Computed values

PET-MAD-S 1.6+D3(BJ) (machine-learned potential) predicts that triclinic gallium tantalate (GaTaO4) (P1) (remark: without LO-TO splitting) has a maximum zone-center phonon frequency (no LO-TO splitting) of 984 cm-1.
r²SCAN+D3(BJ) predicts that hexagonal hafnium disulphide (HfS2) (P6_3mc) (remark: without LO-TO splitting) has a maximum zone-center phonon frequency (no LO-TO splitting) of 336 cm-1. Experimentally, HfS2 (P-3m1) has a highest zone-centre phonon of 338 cm⁻¹ (Raman at room temperature).